[GGA-PBE] monoclinic GeP [C2/m]: volume per atom = 24.5 Å^3/atom [lab value: volume = 20.75 Å³/atom (90 K, diffraction)]